DFT results

| crystal | space group | functional | result | lab value |
|---|---|---|---|---|
| Cs2CaCrBr6 | C2/m | HSE06 | sizes of the largest moments within atomic spheres (Cr) 3.58 μB | - |
| CrO6Sr2W | P2_1/c | HSE06 | sizes of the largest moments within atomic spheres (Cr) 2.34 μB; sizes of the largest moments within atomic spheres (W) 0.39 μB | CrO6Sr2W (Fm-3m): ordered moment -0.33 μB (powder, for W, XMCD sum rules) |
| Cl6FeGa | Cm | HSE06 | sizes of the largest moments within atomic spheres (Fe) 3.89 μB; sizes of the largest moments within atomic spheres (Cl) 0.20 μB | - |
| AmO15Sr4Ti5 | C2/m | HSE06 | sizes of the largest moments within atomic spheres (Am) 6.30 μB | - |
| Rb2ZnMnCl6 | Fm-3m | HSE06 | sizes of the largest moments within atomic spheres (Mn) 4.47 μB | - |
| CoCr3O12Y4 | P-1 | HSE06 | sizes of the largest moments within atomic spheres (Cr) 2.41 μB | - |
| Cl7InMn2Rb2 | I4/mmm | HSE06 | sizes of the largest moments within atomic spheres (Mn) 4.44 μB | - |
| AlCoFeSi | F-43m | HSE06 | sizes of the largest moments within atomic spheres (Fe) 1.25 μB; sizes of the largest moments within atomic spheres (Co) 0.97 μB | - |
| CsI6ScV | P312 | HSE06 | sizes of the largest moments within atomic spheres (V) 2.69 μB | - |
| AgF6InRb | C2 | HSE06 | sizes of the largest moments within atomic spheres (Ag) 0.64 μB | - |
| LiNbO3-type FeO3Sc | R3c | HSE06 | sizes of the largest moments within atomic spheres (Fe) 3.96 μB | ordered moment 3.71 μB (for Fe, 5 K, neutron powder diffraction) |
| FeO5Rb6Zn | Cm | HSE06 | sizes of the largest moments within atomic spheres (Fe) 3.28 μB; sizes of the largest moments within atomic spheres (O) 0.14 μB | - |